Calculated properties

Q: What does r²SCAN give for Li2Ti2Ir2GaSi [P-4m2]?
A: The electrons per atom (filled shells, Ga 4p) is 2.8, the band centre from the Fermi level (filled shells, Ga 4p) is -2.72 eV, the electrons per atom (filled shells, Si 3p) is 3.3 and the band centre from the Fermi level (filled shells, Si 3p) is -3.43 eV.

Q: What does r²SCAN give for SiP2Se6 [No. 146]?
A: The r2SCAN gap without the coupling is 1.31 eV.

As measured, Ga2O3 (corundum, R-3c) has a highest zone-centre phonon of 686.7 cm⁻¹ (film, Raman scattering).
Task: estimate the r²SCAN result for corundum-type gallium oxide (remark: without LO-TO splitting).
Answer: highest zone-center phonon frequency 700 cm⁻¹

Task: estimate the r²SCAN result for Cr2NiIr9 [No. 123].
Answer: states at Fermi level with spin-orbit coupling 0.81 per eV per atom and cohesive energy with spin-orbit coupling 5.91 eV/atom

Q: What does r²SCAN give for MgZrWO6 [No. 102]?
A: The electron Frohlich coupling is 4.99, the electron polaron binding is 407 meV, the hole Frohlich coupling is 3.61, the hole polaron binding is 292 meV, the hole polaron mass is 4.7 m_e and the mean longitudinal polar phonon is 77 meV.

Task: estimate the r²SCAN+U result for NaCa3MgFeSi4O14 [P1].
Answer: field gradient Vzz (Na) -1.05 ×10²¹ V/m², field gradient's asymmetry (Na) 0.17, quadrupole coupling size (Na) 2.65 MHz, highest NQR line (Na) 1.33 MHz, field gradient Vzz (Mg) -0.76 ×10²¹ V/m² and field gradient's asymmetry (Mg) 0.88

Q: What does HSE give for a Sr atom occupying an Ag lattice site (Sr_Ag) in AgZn2InS4 [No. 121]?
A: The transition level above valence band (+1/0) is 2.15 eV and the transition level below conduction band (+1/0) is 0.03 eV.

Experiment gives K4(CO3)2·3H2O (C2/c) a density of 2.13 g/cm³ (monoclinic).
Q: What does r²SCAN+rVV10 give for K4(CO3)2·3H2O [No. 15]?
A: The energy above hull is 0.0 meV/atom, the cohesive energy is 4.39 eV/atom and the density is 2.28 g/cm³.

Q: What does r²SCAN give for LaRhIrO6 [No. 163] (at 600 K)?
A: The cubic forces at classical thermal displacements percent of harmonic is 22, the four phonon percent of heat carrying phonons scattering is 10 and the tunnelling percent of conductivity is 14.

Task: estimate the r²SCAN+rVV10 and r²SCAN result for PS3F [No. 7].
Answer: elastic constant (C46) -0.7 GPa

Q: What does r²SCAN+rVV10 give for the Li3YSb2 (01-12) surface [No. 164]?
A: The surface energy is 0.74 J/m².

Q: What does LDA give for Sb3Se2 [No. 166] (-3.6% biaxial strain in the (0001) plane)?
A: The lowest optical phonon at the zone centre (negative if imaginary) is 45.02 cm⁻¹.

Q: What does r²SCAN+rVV10 give for CH3EuO7S [No. 76]?
A: The mean Bader charge (Eu) is 2.26 e, the mean Bader charge (H) is 0.46 e, the mean Bader charge (C) is 1.68 e, the mean Bader charge (S) is 4.13 e and the mean Bader charge (O) is -1.35 e.

Task: estimate the r²SCAN result for PuF3 [P63/mmc].
Answer: theoretical least direct gap 1.10 eV and theoretical band gap with spin-orbit coupling 0.83 eV

Q: What does r²SCAN + SOC give for ScCoSn [P4/nmm]?
A: The orbital moments (spins along c, Co) is 0.059 μB and the orbital moments (spins along [1 −1 0], Co) is 0.063 μB.

Task: estimate the r²SCAN result for Ba2Ti6O11N2 [No. 8] (remark: signs depend on the cell's orientation).
Answer: piezoelectric strain coefficient (d31) 2.1 pC/N, piezoelectric strain coefficient (d32) 0.1 pC/N, piezoelectric strain coefficient (d33) 1.0 pC/N and piezoelectric strain coefficient (d35) -0.3 pC/N

Task: estimate the r²SCAN+rVV10 with HSE06 band edges result for Ag on the Nb site (Ag_Nb) in Ag3NbS4 [No. 215] (remark: further charges may be stable).
Answer: unpaired electrons (charge +2) 0.00, unpaired electrons (charge +1) 3, unpaired electrons (charge 0) 2, unpaired electrons (charge -1) 3, unpaired electrons (charge -2) 2 and unpaired electrons (charge -3) 1

Task: estimate the PBEsol against the same mixture relaxed again result for ordered Hf0.5Ti0.5O2 [No. 18] (compare: mixture).
Answer: energy in PBEsol above the mixture of its competing phases 53 meV per atom

Q: What does r²SCAN give for Y3Ni4Cu2 [No. 12]?
A: The elastic constant (C11) is 152 GPa, the elastic constant (C12) is 76.5 GPa, the elastic constant (C13) is 72.8 GPa, the elastic constant (C22) is 182 GPa, the elastic constant (C23) is 92.0 GPa and the elastic constant (C33) is 153 GPa.

Q: What does r²SCAN+D3(BJ) give for a nanosheet of Mg2VBr6 [No. 12] (2 layers)?
A: The cleavage energy is 0.22 J/m².

Q: What does r²SCAN+rVV10 with HSE06 band edges give for a N atom occupying a S lattice site (N_S) in 3R-molybdenum sulfide selenide [No. 160] (in the growth that favours it most)?
A: The formation energy with Fermi level in mid gap is 1.16 eV.

Task: estimate the r²SCAN shifted to the HSE06 gap result for KH2Cl3 [No. 15].
Answer: refractive index at long wavelengths 1.60, electronic permittivity 2.56, refractive index at 589 nm 1.62, birefringence at long wavelengths 0.145, birefringence at 589 nm 0.155 and Abbe number 47

Experimentally, Si (Fd-3m) has a bulk modulus of 99.2 GPa.
Task: estimate the r²SCAN result for diamond cubic silicon.
Answer: bulk modulus 97 GPa

Task: estimate the HSE result for a Ga atom occupying a Sn lattice site (Ga_Sn) in Zr5ZnSn3 [No. 193] (1 in 12).
Answer: density of states within about 0.4 eV of the Fermi level 0.596 states/eV per atom

Q: What does r²SCAN+U give for copper(II) gallate [No. 141]?
A: The mean Bader basin volume (Cu) is 10.8 Å³, the mean Bader basin volume (Ga) is 6.9 Å³ and the mean Bader basin volume (O) is 11.7 Å³.

Task: estimate the r²SCAN result for HfZrSi2O8 [No. 119].
Answer: powder d 0.04 pm/V, largest d with pump and harmonic polarised alike 0.06 pm/V and Miller ratio 0.002 pm/V

Q: What does r²SCAN give for CaMgAg4 [No. 216]?
A: The theoretical band gap is 0.00 eV.

Q: What does r²SCAN give for Y2PdPtAl4 [Amm2]?
A: The theoretical band gap is 0.00 eV.

Q: What does r²SCAN give for CrCo2Ir [No. 63] (remark: metallic, and in good metals electrons carry most of the heat)?
A: The bulk over shear modulus is 1.58, the longitudinal sound speed is 5.34 km/s, the transverse sound speed is 3.13 km/s, the mean sound speed is 3.47 km/s, the Debye temperature is 449 K and the minimum lattice thermal conductivity is 1.2 W/(m K).

Task: estimate the HSE06 + SOC result for ordered CdTe0.75Se0.25 [No. 215].
Answer: undoped conductivity over relaxation time (600 K) 4e-05 ×10¹⁸ per Ω m s and undoped conductivity over relaxation time (900 K) 0.0032 ×10¹⁸ per Ω m s

Task: estimate the r²SCAN result for Hf2Ti3C4 [No. 12].
Answer: shear modulus 153 GPa, Young's modulus 366 GPa, Poisson ratio 0.20, density 8.26 g/cm³, hydrostatic bulk modulus 202 GPa and universal anisotropy index 0.08

Q: What does r²SCAN+U shifted to the HSE06 gap give for LaInMo2O8 [No. 164]?
A: The refractive index at 589 nm (across c) is 1.97 and the refractive index at 589 nm (along c) is 2.00.